DFT results

GaAlP2 (space group P3m1, trigonal) | r2SCAN | ΔEf -0.62 eV per atom
Pt2SeTe, nanosheet, two layers, parallel, Se over Te | LDA | density of states within about 0.2 eV of the Fermi energy 0.513 states/eV per atom
TiHfC2 (space group P4/mmm) | PET-OMat-S (machine-learned potential) | minimum optical phonon frequency ω_min at the Γ point (imaginary modes negative) 213.4 cm^-1
Ge2As2Te5 (space group P-3m1) | optB86b-vdW | density ρ 6.26 g/cm³ | decomposition energy (negative if stable) 7 meV/atom [measured: density 6.3 g/cm³ (trigonal, X-ray density)]
Rb2RhCl4F (space group P4/mmm, tetragonal) | r2SCAN+rVV10 | total magnetic moment per atom 0.00 μB/atom
MgCd2S3 (space group I-4m2, tetragonal) | PBEsol | hole effective mass (harmonic mean over directions) 0.413 m0
LiPt2 (space group Fd-3m, cubic) | PBEsol | bulk modulus B 155 GPa
LaIrCd2 (space group Cmcm, orthorhombic) | PBEsol | lowest Drude plasma frequency in any crystal direction 2.32 eV | maximum directional plasma frequency ωp,max 3.77 eV | Fermi velocity (RMS average) 3.94 10⁵ m/s | ρλ figure of merit 19.0 10⁻¹⁶ Ω m² | resistivity–mean free path product along the most favorable axis 15.2 10⁻¹⁶ Ω m² | resistivity scaling figure of merit ρ0 × λ (worst axis) 34.1 10⁻¹⁶ Ω m²
InHI2 (space group Immm, orthorhombic) | a symmetry test for piezoelectricity | highest thin-film figure of merit for energy harvesting (e31,f²/ε) 0.0 GPa | piezoelectric d coefficient for hydrostatic loading 0.0 pC/N | maximum shear-mode piezoelectric charge coefficient 0.0 pC/N | maximum thickness-shear electromechanical coupling coefficient k² 0.0 %
BaGa4 (space group I4/mmm) | phonons alone in r2SCAN, at 300 K | electronic mean free path ℓ at T = 300 K calculated with r²SCAN 10.0 nm
Zr2HfCN2 (space group I4/mmm, tetragonal) | WC | density of states within about 0.2 eV of the Fermi energy 0.256 states/eV per atom
Fe2O3 (space group P21/c) | r2SCAN+U | highest magnetic moment on any atom 3.91 Bohr magnetons | Js 0.00 T | energy advantage of parallel spin alignment over the best alternative arrangement -170 meV per magnetic atom [measured: Fe2O3 (hematite, R-3c): ordered moment 4.9 μB (for Fe, bulk); Fe2O3 (γ, spinel, Fd-3m): saturation magnetisation 0.52 T (293 K)]
BaZn2Al2 (space group P4/nmm, tetragonal) | r2SCAN | density ρ 4.76 g/cm³ | decomposition energy (negative if stable) 28 meV/atom | atomization energy per atom 2.69 eV per atom | total density of states (TDOS) at EF 0.44 per eV per atom
Li2CaPb (space group Fm-3m, cubic) | r2SCAN | density ρ 5.07 g/cm³ | decomposition energy (negative if stable) -29 meV/atom | atomization energy per atom 2.54 eV per atom | total density of states (TDOS) at EF 0.02 per eV per atom
Ti2Mo2CN3 (space group P3m1, trigonal) | optB88-vdW (remark: doubtful: it includes the strain energy of another functional's geometry) | ΔEf -1.06 eV per atom
KPdH4 (space group Cmmm, orthorhombic) | r2SCAN+rVV10 | calculated band gap 0.00 eV
In2S3 (space group Ia-3) | r2SCAN | high-frequency dielectric constant ε∞ 7.21 [measured: In2S3 (I41/amd): electronic permittivity 6.5]
alpha-LiAlO2 (space group R-3m), +0.8% biaxial strain in the (11-20) plane | PBEsol (remark: doubtful) | hole effective mass (harmonic mean over directions) 1.717 m0
NaSnSi (space group P4/nmm, tetragonal) | PET-MAD-S 1.6 (machine-learned potential) | minimum optical phonon frequency ω_min at the Γ point (imaginary modes negative) 79.38 cm^-1
Li6BeSi2 (space group P3m1) | r2SCAN | density ρ 1.47 g/cm³ | atomization energy per atom 2.71 eV per atom | total density of states (TDOS) at EF 0.143 per eV per atom
Ni5GaAs (space group P4/mmm, tetragonal) | PBEsol with the coupling to phonons | electronic specific heat coefficient γ 2.72 mJ/(mol K²)
K3NaW2O8 (space group P-3m1, trigonal), element: O | r2SCAN, with a core hole | average O 1s core-electron binding energy (CEBE) in the core-hole approach 528.11 eV | largest O 1s core-level shift between any two sites 0.23 eV
AlB2-type ScB2 (space group P6/mmm) | PBEsol | phonon resistivity ρph perpendicular to c at T = 300 K 7.457 uOhm cm | phonon-limited electrical resistivity ρc at 300 K 8.667 uOhm cm | electron-phonon coupling strength λ 0.303 | conduction-electron mean free path at 300 K 13.82 nm [measured: resistivity 55 μΩ cm (293 K, approximate, read from a figure), resistivity 15 μΩ cm (295 K)]
nickeline (NiAs) (space group P63/mmc, hexagonal), +2% biaxial strain in the (11-20) plane | LDA | density of states within about 0.2 eV of the Fermi energy 0.543 states/eV per atom | average vF 5.829 10⁵ m/s | energy relative to the unstrained structure 6.411 meV/atom | average in-plane stress (tensile positive) 3.609 GPa
ZnSe2·5H2O (space group P21) | r2SCAN+rVV10 | density ρ 2.99 g/cm³ | decomposition energy (negative if stable) 53 meV/atom | atomization energy per atom 3.41 eV per atom
Tl2Au2ThTe4 (space group C2/m, monoclinic) | r2SCAN+rVV10 | density ρ 9.40 g/cm³ | decomposition energy (negative if stable) 15 meV/atom | atomization energy per atom 3.81 eV per atom
ScNiIn2 (space group Cmcm, orthorhombic) | r2SCAN | modulus of rigidity (G) 44 GPa | elastic modulus 115 GPa
SrMnOF4 (space group P21, monoclinic) | r2SCAN+U (remark: the magnetic order is undecided) | highest magnetic moment on any atom 2.50 Bohr magnetons | Js 0.39 T | energy advantage of parallel spin alignment over the best alternative arrangement 0.0 meV per magnetic atom
LiMnFeO3 (space group C2221, orthorhombic) | r2SCAN | V/N 11.5 Å³/atom
vacancy-ordered double perovskite Rb2SnBr6 | perturbation theory for the dielectric response (r2SCAN) | optical dielectric constant entering the Fröhlich polaron model 3.36
MgNi3Ge2O8 (space group R-3m, rhombohedral) | r2SCAN+U | total magnetic moment per atom 0.00 μB/atom
Au (space group Fm-3m), +2% biaxial strain in the (001) plane | PBE | V/N 18.2 Å³/atom [measured: unstrained Au (Fm-3m): volume 16.96 Å³/atom (diffraction)]